First-principles data

Task: estimate the r2SCAN with spin-orbit coupling result for alpha-Bi2O3 [P21/c] (on the r2SCAN structure).
Answer: computed energy gap 2.48 eV
Measurements on it find a band gap of 2.79 eV (monoclinic alpha (JCPDS 71-2274), powder, UV-vis diffuse reflectance).

Task: estimate the PBEsol+DMFT result for the (010) surface of CoAsS [Pmn21] (9.1 Å film).
Answer: computed energy gap 0.00 eV
When bulk CoAsS (cobaltite, Pca21) is measured, the band gap is 0.6 eV (298 K).

Q: What does DFT-r2SCAN give for a (101)-oriented surface of tetragonal Sn3Sc4Y2O2 [No. 139] (8.5 Å thick) (remark: doubtful: the gap is so narrow that the bands may be crossed or inverted)?
A: The computed energy gap is 0.04 eV.

Task: estimate the DFT (LDA) result for monoclinic MoW2ZrScC5 [No. 6].
Answer: computed energy gap 0.00 eV

Q: What does DFT-HSE06 give for K2Pd(OH)6 [R-3]?
A: The computed energy gap is 3.79 eV.

Task: estimate the DFT-HSE06 result for trigonal Yb2O2Te [No. 164].
Answer: computed energy gap 0.00 eV

Q: What does r2SCAN+U give for monoclinic CrP2O7 [No. 14]?
A: The computed energy gap is 0.67 eV.

Task: estimate the DFT-HSE06 result for Cs3CuF6 [P-1] (at 2 GPa).
Answer: computed energy gap 3.99 eV

Task: estimate the DFT-HSE06 result for NaVTeO6 [P-31c].
Answer: computed energy gap 2.98 eV

Q: What does DFT-HSE06 give for Ni3Pt4Cu [P4/mmm] (+3% uniaxial strain along [001])?
A: The computed energy gap is 0.00 eV.

Q: What does r2SCAN+SOC give for orthorhombic InPt2Ca2 [No. 71]?
A: The computed energy gap is 0.00 eV.

Q: What does r2SCAN+rVV10 give for monoclinic DyK2SbTe4 [No. 10] (remark: 4f levels left out)?
A: The computed energy gap is 1.50 eV.

Task: estimate the r2SCAN50 result for tetragonal ZnAu2GeS4 [No. 121].
Answer: computed energy gap 3.40 eV

Q: What does DFT-HSE06 give for trigonal CdErRbBr6 [No. 163] (remark: 4f levels left out)?
A: The computed energy gap is 4.69 eV.

Q: What does DFT-r2SCAN give for trigonal CdPbTeO6 [No. 163]?
A: The computed energy gap is 1.18 eV.

Q: What does DFT-r2SCAN give for monoclinic Zn9Ni3Zr [No. 12]?
A: The computed energy gap is 0.00 eV.

Task: estimate the DFT-HSE06 result for orthorhombic NbCsSe3 [No. 36].
Answer: computed energy gap 0.51 eV

Q: What does DFT-HSE06 give for rhombohedral ZnHgMg3S5 [No. 160]?
A: The computed energy gap is 2.24 eV.

Task: estimate the DFT-HSE06 result for cubic Ag2Se [No. 225].
Answer: computed energy gap 0.00 eV
Experimentally, Ag2Se (P212121) has a band gap of 0.07 eV (approximate).

Q: What does r2SCAN+D3(BJ) give for monoclinic P2Se5 [No. 12]?
A: The computed energy gap is 0.00 eV.

Task: estimate the DFT-HSE06 result for orthorhombic C9H8S3 [No. 19].
Answer: computed energy gap 3.32 eV

Q: What does DFT-r2SCAN give for AgZn2 [C2/m]?
A: The computed energy gap is 0.00 eV.

Task: estimate the r2SCAN+U+rVV10 result for orthorhombic VRbCl5 [No. 44].
Answer: computed energy gap 1.11 eV

Task: estimate the r2SCAN+rVV10 result for Cs6SbTe5O11F7 [P1].
Answer: computed energy gap 4.10 eV